First-principles data

DFT-r2SCAN run on CrMn2C (space group P2_1/m) finished: convex hull distance ΔE_hull = 144 meV per atom, atomization energy per atom = 4.30 eV atom⁻¹, total density of states (TDOS) at E_F = 0.30 per eV per atom, band value of the electronic specific heat coefficient = 2.84 mJ/(mol K²), theoretical density = 6.87 g/cm³
r²SCAN+rVV10 run on IrTeSe4 (space group C2/m) finished: convex hull distance ΔE_hull = 56 meV per atom, atomization energy per atom = 3.66 eV atom⁻¹, total density of states (TDOS) at E_F = 0.36 per eV per atom, band value of the electronic specific heat coefficient = 5.04 mJ/(mol K²), theoretical density = 7.65 g/cm³, formation energy with SOC = -0.170 eV atom⁻¹
DFT-r2SCAN run on LaIr4Se8 (space group R-3m) finished: convex hull distance ΔE_hull = 101 meV per atom, atomization energy per atom = 4.71 eV atom⁻¹, total density of states (TDOS) at E_F = 0.53 per eV per atom, band value of the electronic specific heat coefficient = 16.2 mJ/(mol K²), theoretical density = 8.29 g/cm³, formation energy with SOC = -0.662 eV atom⁻¹
DFT-r2SCAN run on CuPtSbS2 (space group Cmc21) finished: convex hull distance ΔE_hull = 0.0 meV per atom, atomization energy per atom = 4.06 eV atom⁻¹, total density of states (TDOS) at E_F = 0.07 per eV per atom, band value of the electronic specific heat coefficient = 0.80 mJ/(mol K²), theoretical density = 7.71 g/cm³, formation energy with SOC = -0.451 eV atom⁻¹
DFT-r2SCAN run on Ni2PdSb6 (space group P-31m) finished: convex hull distance ΔE_hull = 20 meV per atom, atomization energy per atom = 3.41 eV atom⁻¹, total density of states (TDOS) at E_F = 0.36 per eV per atom, band value of the electronic specific heat coefficient = 7.56 mJ/(mol K²), theoretical density = 7.96 g/cm³, formation energy with SOC = -0.220 eV atom⁻¹
DFT-r2SCAN run on Zr6Au16Al7 (space group Fm-3m) finished: convex hull distance ΔE_hull = 0.0 meV per atom, atomization energy per atom = 4.52 eV atom⁻¹, total density of states (TDOS) at E_F = 0.26 per eV per atom, band value of the electronic specific heat coefficient = 18.0 mJ/(mol K²), theoretical density = 12.55 g/cm³, formation energy with SOC = -0.619 eV atom⁻¹
DFT-r2SCAN run on GdNiAl (space group P-62m) finished: convex hull distance ΔE_hull = 6 meV per atom, atomization energy per atom = 4.63 eV atom⁻¹, total density of states (TDOS) at E_F = 0.62 per eV per atom, band value of the electronic specific heat coefficient = 4.35 mJ/(mol K²), theoretical density = 7.35 g/cm³
r²SCAN+rVV10 run on Ba2Sb2Te (space group I4/mmm) finished: convex hull distance ΔE_hull = 64 meV per atom, atomization energy per atom = 3.83 eV atom⁻¹, total density of states (TDOS) at E_F = 0.17 per eV per atom, band value of the electronic specific heat coefficient = 2.05 mJ/(mol K²), theoretical density = 5.89 g/cm³, formation energy with SOC = -1.322 eV atom⁻¹
DFT-r2SCAN run on CaMg4Ir (space group Pmma) finished: convex hull distance ΔE_hull = 20 meV per atom, atomization energy per atom = 2.94 eV atom⁻¹, total density of states (TDOS) at E_F = 0.49 per eV per atom, band value of the electronic specific heat coefficient = 6.96 mJ/(mol K²), theoretical density = 3.95 g/cm³, formation energy with SOC = -0.257 eV atom⁻¹
DFT-r2SCAN run on SrMg2SnSi (space group I4mm) finished: convex hull distance ΔE_hull = 38 meV per atom, atomization energy per atom = 3.05 eV atom⁻¹, total density of states (TDOS) at E_F = 0.24 per eV per atom, band value of the electronic specific heat coefficient = 2.80 mJ/(mol K²), theoretical density = 3.72 g/cm³, formation energy with SOC = -0.424 eV atom⁻¹
DFT-r2SCAN run on Ca2AgZn3Ge4 (space group P-4m2) finished: convex hull distance ΔE_hull = 40 meV per atom, atomization energy per atom = 3.04 eV atom⁻¹, total density of states (TDOS) at E_F = 0.25 per eV per atom, band value of the electronic specific heat coefficient = 6.0 mJ/(mol K²), theoretical density = 5.75 g/cm³
DFT-r2SCAN run on tetragonal yttrium dicarbide (YC2) finished: convex hull distance ΔE_hull = 53 meV per atom, atomization energy per atom = 6.81 eV atom⁻¹, total density of states (TDOS) at E_F = 0.25 per eV per atom, band value of the electronic specific heat coefficient = 1.74 mJ/(mol K²), theoretical density = 4.49 g/cm³ [measured: cohesive energy 6.81 eV per atom (tetragonal, atomization energy from thermochemical data at 298 K), Sommerfeld coefficient 2.79 mJ/(mol K²) (by heat capacity), density 4.53 g/cm³ (tetragonal, theoretical)]
DFT-r2SCAN run on MnCo2Ni9 (space group P4/mmm) finished: convex hull distance ΔE_hull = 15 meV per atom, atomization energy per atom = 4.61 eV atom⁻¹, total density of states (TDOS) at E_F = 0.99 per eV per atom, band value of the electronic specific heat coefficient = 27.8 mJ/(mol K²), theoretical density = 8.95 g/cm³
DFT-r2SCAN run on U6CN5 (space group C2/m) finished: convex hull distance ΔE_hull = 3 meV per atom, atomization energy per atom = 6.67 eV atom⁻¹, total density of states (TDOS) at E_F = 0.65 per eV per atom, band value of the electronic specific heat coefficient = 18.4 mJ/(mol K²), theoretical density = 13.95 g/cm³, formation energy with SOC = -1.358 eV atom⁻¹
DFT-r2SCAN run on TiNiP (space group P21/m) finished: convex hull distance ΔE_hull = 22 meV per atom, atomization energy per atom = 5.35 eV atom⁻¹, total density of states (TDOS) at E_F = 0.74 per eV per atom, band value of the electronic specific heat coefficient = 5.22 mJ/(mol K²), theoretical density = 6.17 g/cm³
DFT-r2SCAN run on Y2CuGeBi (space group P6_3/mmc) finished: convex hull distance ΔE_hull = 25 meV per atom, atomization energy per atom = 4.55 eV atom⁻¹, total density of states (TDOS) at E_F = 0.21 per eV per atom, band value of the electronic specific heat coefficient = 2.50 mJ/(mol K²), theoretical density = 7.29 g/cm³, formation energy with SOC = -0.878 eV atom⁻¹
DFT-r2SCAN run on Ti2GaSi3 (space group Amm2) finished: convex hull distance ΔE_hull = 10 meV per atom, atomization energy per atom = 4.90 eV atom⁻¹, total density of states (TDOS) at E_F = 0.32 per eV per atom, band value of the electronic specific heat coefficient = 4.44 mJ/(mol K²), theoretical density = 4.75 g/cm³
DFT-r2SCAN run on Fe6CoPt (space group P4/mmm) finished: convex hull distance ΔE_hull = 15 meV per atom, atomization energy per atom = 4.96 eV atom⁻¹, total density of states (TDOS) at E_F = 0.39 per eV per atom, band value of the electronic specific heat coefficient = 7.36 mJ/(mol K²), theoretical density = 10.01 g/cm³, formation energy with SOC = -0.161 eV atom⁻¹
DFT-r2SCAN run on Rh5SnAs (space group P4/mmm) finished: convex hull distance ΔE_hull = 76 meV per atom, atomization energy per atom = 5.08 eV atom⁻¹, total density of states (TDOS) at E_F = 0.89 per eV per atom, band value of the electronic specific heat coefficient = 14.70 mJ/(mol K²), theoretical density = 10.99 g/cm³, formation energy with SOC = -0.311 eV atom⁻¹
DFT-r2SCAN run on Sc2W4Ge3C3 (space group C2/c) finished: convex hull distance ΔE_hull = 109 meV per atom, atomization energy per atom = 6.48 eV atom⁻¹, total density of states (TDOS) at E_F = 0.43 per eV per atom, band value of the electronic specific heat coefficient = 12.0 mJ/(mol K²), theoretical density = 10.69 g/cm³, formation energy with SOC = -0.262 eV atom⁻¹
DFT-r2SCAN run on Hf2AgZn6 (space group P6/mmm) finished: convex hull distance ΔE_hull = 43 meV per atom, atomization energy per atom = 2.89 eV atom⁻¹, total density of states (TDOS) at E_F = 0.47 per eV per atom, band value of the electronic specific heat coefficient = 9.90 mJ/(mol K²), theoretical density = 9.77 g/cm³, formation energy with SOC = -0.172 eV atom⁻¹
DFT-r2SCAN run on manganese monoboride (MnB) (space group Cmcm) finished: convex hull distance ΔE_hull = 11 meV per atom, atomization energy per atom = 5.17 eV atom⁻¹, total density of states (TDOS) at E_F = 0.31 per eV per atom, band value of the electronic specific heat coefficient = 1.46 mJ/(mol K²), theoretical density = 6.54 g/cm³ [measured: MnB (Pnma): Sommerfeld coefficient 5.48 mJ/(mol K²); MnB (orthorhombic, Pnma): density 6.36 g/cm³ (theoretical density from lattice)]
DFT-r2SCAN run on Nb3Rh2Ir3 (space group Pmmm) finished: convex hull distance ΔE_hull = 33 meV per atom, atomization energy per atom = 7.01 eV atom⁻¹, total density of states (TDOS) at E_F = 0.76 per eV per atom, band value of the electronic specific heat coefficient = 14.32 mJ/(mol K²), theoretical density = 14.43 g/cm³, formation energy with SOC = -0.570 eV atom⁻¹
DFT-r2SCAN run on BiGaO4 (space group Cmmm) finished: convex hull distance ΔE_hull = 80 meV per atom, atomization energy per atom = 4.10 eV atom⁻¹, total density of states (TDOS) at E_F = 0.008 per eV per atom, band value of the electronic specific heat coefficient = 0.114 mJ/(mol K²), theoretical density = 8.07 g/cm³, formation energy with SOC = -1.271 eV atom⁻¹
DFT-r2SCAN run on Er2Nb3Ge4 (space group Pnma) finished: convex hull distance ΔE_hull = 0.0 meV per atom, total density of states (TDOS) at E_F = 0.33 per eV per atom, band value of the electronic specific heat coefficient = 6.93 mJ/(mol K²), theoretical density = 8.98 g/cm³
DFT-r2SCAN run on Zr3Rh2PtAl3 (space group P-62m) finished: convex hull distance ΔE_hull = 7 meV per atom, atomization energy per atom = 5.92 eV atom⁻¹, total density of states (TDOS) at E_F = 0.47 per eV per atom, band value of the electronic specific heat coefficient = 9.90 mJ/(mol K²), theoretical density = 8.02 g/cm³, formation energy with SOC = -0.985 eV atom⁻¹
DFT-r2SCAN run on Sc2MnGaC (space group P4/mmm) finished: convex hull distance ΔE_hull = 0.0 meV per atom, atomization energy per atom = 4.97 eV atom⁻¹, total density of states (TDOS) at E_F = 0.29 per eV per atom, band value of the electronic specific heat coefficient = 3.45 mJ/(mol K²), theoretical density = 4.74 g/cm³
DFT-r2SCAN run on Ta5Nb7 (space group Cmmm) finished: convex hull distance ΔE_hull = 3 meV per atom, atomization energy per atom = 7.07 eV atom⁻¹, total density of states (TDOS) at E_F = 1.35 per eV per atom, band value of the electronic specific heat coefficient = 38.2 mJ/(mol K²), theoretical density = 11.94 g/cm³, formation energy with SOC = -0.004 eV atom⁻¹
DFT-r2SCAN run on TiAu4Zn5 (space group P4/mmm) finished: convex hull distance ΔE_hull = 52 meV per atom, atomization energy per atom = 2.80 eV atom⁻¹, total density of states (TDOS) at E_F = 0.28 per eV per atom, band value of the electronic specific heat coefficient = 6.5 mJ/(mol K²), theoretical density = 12.36 g/cm³, formation energy with SOC = -0.232 eV atom⁻¹
DFT-r2SCAN run on Y6CoIn2 (space group Imm2) finished: convex hull distance ΔE_hull = 43 meV per atom, atomization energy per atom = 4.15 eV atom⁻¹, total density of states (TDOS) at E_F = 0.48 per eV per atom, band value of the electronic specific heat coefficient = 10.17 mJ/(mol K²), theoretical density = 5.49 g/cm³
DFT-r2SCAN run on La2Ir3PdSn4 (space group P-4m2) finished: convex hull distance ΔE_hull = 14 meV per atom, atomization energy per atom = 5.36 eV atom⁻¹, total density of states (TDOS) at E_F = 0.64 per eV per atom, band value of the electronic specific heat coefficient = 15.0 mJ/(mol K²), theoretical density = 10.73 g/cm³, formation energy with SOC = -0.713 eV atom⁻¹
DFT-r2SCAN run on Nb6InSb (space group Pm-3) finished: convex hull distance ΔE_hull = 21 meV per atom, atomization energy per atom = 5.65 eV atom⁻¹, total density of states (TDOS) at E_F = 1.23 per eV per atom, band value of the electronic specific heat coefficient = 23.12 mJ/(mol K²), theoretical density = 8.87 g/cm³, formation energy with SOC = -0.204 eV atom⁻¹